Simulation summary

Calculations on tetragonal Ge in P4<sub>2</sub>/mnm with r2SCAN yield a minimum optical phonon frequency ω<sub>min</sub> at the Γ point (imaginary modes negative) of 52.98 cm^-1, an average linear CTE at room temperature of 5.876 ppm/K, a macroscopic Grüneisen parameter at room temperature of 0.710, a constant-pressure heat capacity at room temperature of 23.19 J/(mol K) and a S at 298.15 K of 32.05 J/(mol K). When Ge (Fd-3m) is measured, the Grüneisen parameter is 0.8 (298 K) and the standard entropy is 31.1 J/(mol K) (298.15 K, evaluated compilation). When Ge (diamond cubic, Fd-3m) is measured, the linear thermal expansion coefficient is 5.7 10⁻⁶/K (298 K). When Ge (diamond, Fd-3m) is measured, the heat capacity is 22.5 J/(mol K) (300 K).

Calculations on cubic FeH<sub>6</sub>Mg<sub>2</sub> in Fm-3m with PBEsol yield a minimum optical phonon frequency ω<sub>min</sub> at the Γ point (imaginary modes negative) of 222.0 cm^-1, an average linear CTE at room temperature of 17.72 ppm/K, a macroscopic Grüneisen parameter at room temperature of 1.645, a constant-pressure heat capacity at room temperature of 107.55 J/(mol K) and a S at 298.15 K of 89.127 J/(mol K). Experiment gives FeH6Mg2 (Fm-3m) a linear thermal expansion coefficient of 19.5 10⁻⁶/K (powder, 295 K, high-temperature X-ray diffraction).

Calculations on monoclinic AlO<sub>3</sub>Sc in P2<sub>1</sub>/m with PET-OMAD-S (machine-learned potential) yield a minimum optical phonon frequency ω<sub>min</sub> at the Γ point (imaginary modes negative) of 123.7 cm^-1, an average linear CTE at room temperature of 4.851 ppm/K, a macroscopic Grüneisen parameter at room temperature of 0.881, a constant-pressure heat capacity at room temperature of 88.65 J/(mol K) and a S at 298.15 K of 72.80 J/(mol K). When AlO3Sc (Pnma) is measured, the linear thermal expansion coefficient is 9 10⁻⁶/K (283 to 1373 K, high-temperature X-ray powder diffraction).

With PET-OMAD-S (machine-learned potential), we obtain for monoclinic O<sub>8</sub>PbSi<sub>2</sub>Sn in C2/m a minimum optical phonon frequency ω<sub>min</sub> at the Γ point (imaginary modes negative) of 92.09 cm^-1, an average linear CTE at room temperature of 5.310 ppm/K, a macroscopic Grüneisen parameter at room temperature of 1.204, a constant-pressure heat capacity at room temperature of 213.0 J/(mol K) and a S at 298.15 K of 189.6 J/(mol K).

Calculations on Heusler YCu2In in Fm-3m with PBEsol yield a minimum optical phonon frequency ω<sub>min</sub> at the Γ point (imaginary modes negative) of 107.7 cm^-1, an average linear CTE at room temperature of 15.90 ppm/K, a macroscopic Grüneisen parameter at room temperature of 2.004, a constant-pressure heat capacity at room temperature of 100.28 J/(mol K) and a S at 298.15 K of 160.36 J/(mol K).

With PBEsol, we obtain for L21 Ru<sub>2</sub>SnTi a minimum optical phonon frequency ω<sub>min</sub> at the Γ point (imaginary modes negative) of 212.3 cm^-1, an average linear CTE at room temperature of 7.137 ppm/K, a macroscopic Grüneisen parameter at room temperature of 1.916, a constant-pressure heat capacity at room temperature of 93.92 J/(mol K) and a S at 298.15 K of 115.72 J/(mol K).

With PBEsol, we obtain for GeSiO4 in Cmmm a minimum optical phonon frequency ω<sub>min</sub> at the Γ point (imaginary modes negative) of 181.5 cm^-1, an average linear CTE at room temperature of 4.719 ppm/K, a macroscopic Grüneisen parameter at room temperature of 1.195, a constant-pressure heat capacity at room temperature of 95.16 J/(mol K) and a S at 298.15 K of 67.86 J/(mol K).

With PET-OMAD-S (machine-learned potential), we obtain for cubic Fe<sub>3</sub>GaN in Pm-3m a minimum optical phonon frequency ω<sub>min</sub> at the Γ point (imaginary modes negative) of 155.9 cm^-1, an average linear CTE at room temperature of 9.219 ppm/K, a macroscopic Grüneisen parameter at room temperature of 2.005, a constant-pressure heat capacity at room temperature of 104.80 J/(mol K) and a S at 298.15 K of 122.00 J/(mol K).